When tetragonal MgZn₂Ga (space group P4/mmm) is calculated with DFT-r2SCAN, the volume per atom is 16.2 Å^3/atom.
When orthorhombic KGeH₃ (space group Pnma) (temperature: 300) is calculated with Boltzmann equation in PET-MAD, on a structure that the potential relaxed and DFT didn't, the avg. phonon linewidth/frequency (300 K, BTE, ML potential) is 17.69 %.
When substitutional bromine on the selenium site (6-fold site) in hexagonal Nb₃Se₄ (space group P6₃/m) (site fraction 1/24) is calculated with DFT-PBEsol, the density of states within about 0.4 eV of the Fermi energy is 0.392 states/eV per atom.
When substitutional carbon on the nitrogen site in baddeleyite-type TaON (at the defect's most favorable μ limit) is calculated with r2SCAN with HSE06 band edges, the charge-state +3 formation energy (EF at the VB maximum) is -1.71 eV, the charge-state +2 formation energy (EF at the VB maximum) is -0.35 eV, the charge-state 0 formation energy (EF at the VB maximum) is 2.94 eV and the charge-state -1 formation energy (EF at the VB maximum) is 4.15 eV.
When triclinic C₇H₁₄N₄OS (space group P-1) is calculated with DFT-HSE06, the calculated energy gap is 3.64 eV.
We ran DFT-r2SCAN on monoclinic NaYP₂O₇ (space group P2₁) and found that its 44 component of the elastic stiffness tensor in Voigt notation is 14.7 GPa, its 55 component of the elastic stiffness tensor in Voigt notation is 20.6 GPa, its 66 component of the elastic stiffness tensor in Voigt notation is 47.3 GPa, its 15 component of the elastic stiffness tensor in Voigt notation is -10.3 GPa, its 25 component of the elastic stiffness tensor in Voigt notation is -4.4 GPa and its 35 component of the elastic stiffness tensor in Voigt notation is -14.2 GPa.
When orthorhombic YbIrIn (space group Pnma) is calculated with DFT-r2SCAN, the calculated energy gap is 0.00 eV.
When MnPd8Ge2 (space group Cm) is calculated with DFT-r2SCAN, the EFG Vzz (Mn) is 4.17 ×10²¹ V/m², the manganese electric field gradient (EFG) asymmetry parameter is 0.17, the size of the Mn NMR quadrupolar coupling CQ is 33.2 MHz, the maximum manganese nuclear quadrupole resonance (NQR) frequency is 9.92 MHz, the EFG Vzz (Ge) is -3.30 ×10²¹ V/m² and the germanium electric field gradient (EFG) asymmetry parameter is 0.89.
When orthorhombic Mg₅Rh₆Ga (space group Immm) is calculated with DFT-r2SCAN, the PDOS(EF) of rhodium 4d orbitals per eV per atom of Rh is 0.51, the PDOS(EF) of gallium 4s orbitals per eV per atom of Ga is 0.061 and the PDOS(EF) of gallium 4p orbitals per eV per atom of Ga is 0.37.
We ran PBEsol+DMFT on rhombohedral MnTiCl₆ (space group R-3) (+2.25% shear, axes [11-20] and [0001]) and found that its largest long-lived d-shell local moment in the paramagnetic state is 4.849 Bohr magnetons and its largest instantaneous d-shell magnetic moment is 4.865 Bohr magnetons.
When orthorhombic Ba₆Mg₇H₂₆ (space group Immm) is calculated with DFT-r2SCAN, the electron Fröhlich parameter αe is 2.17, the electron polaron binding energy is 219 meV, the Frohlich coupling strength for holes is 3.53, the polaron binding energy Ep (holes) is 362 meV and the average LO phonon energy is 98 meV.
We ran r2SCAN+rVV10 on monoclinic K₂Cd₂TeSe₂ (space group C2/m) and found that its formation energy from the elements is -0.94 eV per atom.
When orthorhombic Mg₆FeVO₈ (space group Cmmm) is calculated with DFT-HSE06, the max. abs. magnetic moment per Fe atom (within atomic spheres) is 3.44 Bohr magnetons and the max. abs. magnetic moment per V atom (within atomic spheres) is 2.20 Bohr magnetons.
We ran HSE06 + SOC on hole transport in cubic ordered In₀.₁₂₅Ga₀.₈₇₅Sb (space group F-43m) and found that its Seebeck coefficient α for a doping density of 1e+18/cm³ at 900 K is 63 μV K⁻¹, its Seebeck coefficient α for a doping density of 1e+19/cm³ at 900 K is 338 μV K⁻¹ and its Seebeck coefficient α for a doping density of 1e+20/cm³ at 900 K is 175 μV K⁻¹.
When tetragonal Mn₃Ni₂ (space group P4/mmm) is calculated with PET-OMat-S (machine-learned potential) (remark: doubtful: it relaxed to a cell whose proportions differ from the given one's by over 8%), the lowest zone-centre optic mode frequency (negative when imaginary) is 67.84 cm-1.
When BaMoO3 (space group C2221) is calculated with r2SCAN+U, the volume per atom is 14.4 Å^3/atom.
When hexagonal Y₂PdAs₂ (space group P6₃mc) is calculated with DFT-HSE06, the calculated energy gap is 0.00 eV.
We ran DFT-r2SCAN on tetragonal Ti₂MoB₂ (space group P4/mbm) and found that its mean net atomic charge of Ti from Bader analysis is 1.42 e, its mean net atomic charge of Mo from Bader analysis is -0.22 e and its mean net atomic charge of B from Bader analysis is -1.31 e.
We ran r2SCAN+U on FeSnRuO6 (space group P42nm) and found that its 11 component of the elastic stiffness tensor in Voigt notation is 251 GPa, its 12 component of the elastic stiffness tensor in Voigt notation is 188 GPa, its 13 component of the elastic stiffness tensor in Voigt notation is 154 GPa, its 33 component of the elastic stiffness tensor in Voigt notation is 437 GPa, its 44 component of the elastic stiffness tensor in Voigt notation is 102 GPa and its 66 component of the elastic stiffness tensor in Voigt notation is 193 GPa.
When lammerite (Cu₃(AsO₄)₂) is calculated with DFT-HSE06, the max. abs. magnetic moment per Cu atom (within atomic spheres) is 0.78 Bohr magnetons.
We ran DFT-r2SCAN on rhombohedral RbMg₂Zn₂P₃ (space group R-3m) and found that its volume per atom is 22.4 Å^3/atom.
We ran DFT-r2SCAN on a neutral lanthanum monovacancy in tetragonal MgLaSn (space group P4/nmm) (supercell of 24 atoms) and found that its density of states within about 0.4 eV of the Fermi energy is 0.592 states/eV per atom.
When In2RuMoSe6 (space group P-1) is calculated with r2SCAN+rVV10, the ρ is 6.28 g/cm³, the energy above the convex hull of competing phases is 198 meV/atom and the cohesive energy (E_coh) is 3.87 eV per atom.
When Y3AsO6 (space group Cmc21) is calculated with DFT-r2SCAN, the mean net atomic charge of Y from Bader analysis is 2.24 e, the mean net atomic charge of As from Bader analysis is 1.70 e and the mean net atomic charge of O from Bader analysis is -1.40 e.
When monoclinic BaNbF₇ (space group P2₁/m) (T/K = 300) is calculated with DFT-r2SCAN, the a-axis phonon thermal conductivity κph is 0.73 W/(m K), the b-axis lattice thermal conductivity is 0.81 W/(m K) and the lattice thermal conductivity along [001] is 0.89 W/(m K).
When monoclinic Na₄CaP₆O₁₈ (space group C2/c) is calculated with r2SCAN shifted to the HSE06 gap, the direct-transition absorption onset at α = 1 × 10⁴ cm⁻¹ is 8.10 eV, the calculated blueshift of the absorption onset from the bandgap is 0.74 eV, the direct-transition absorption onset at α = 10 × 10⁴ cm⁻¹ is 9.15 eV, the optical absorption coefficient for vertical transitions at a wavelength of 589 nm is 0.00 per μm and the limiting efficiency of a 0.5-micrometre-thick solar cell based on the direct absorption spectrum is 0.0 %.
When tetragonal KMg₄PAs₂ (space group P4/mmm) is calculated with DFT-HSE06, the calculated energy gap is 1.81 eV.
When monoclinic CaLa₃Rh₄O₁₂ (space group Pm) is calculated with DFT-r2SCAN, the plasma energy is 1.04 eV, the rms band velocity at the Fermi level is 1.19 ×10⁵ m/s, the ρ·λ is 58.8 ×10⁻¹⁶ Ω m², the minimum plasma frequency is 0.73 eV, the Drude plasma energy (maximum over directions) is 1.36 eV and the product of resistivity and electron mean free path along the most favourable axis is 38.1 ×10⁻¹⁶ Ω m².
We ran DFT-r2SCAN on the (112) surface of ZnMnS2 (space group P-4m2) and found that its surface energy per unit area is 0.60 J/m2.
We ran r2SCAN+rVV10 on Fm-3m KCl(110) on Pnma GeSe(001) and found that its work per unit area to separate the interface into two free surfaces is 0.18 J/m2, its shortest nearest-neighbor distance across the interface is 2.85 Å and its interfacial dipole energy is -0.74 eV.
We ran PET-MAD-S 1.6 (machine-learned potential) on MoPt2-type VPt₂ and found that its volume per atom is 14.4 Å^3/atom. Experiment gives it a volume of 14.39 Å³/atom (diffraction).
We ran DFT-r2SCAN on MgFeAlCr3O8 (space group P1) and found that its average spin moment ms per Fe site including the moments it induces is 3.92 Bohr magnetons.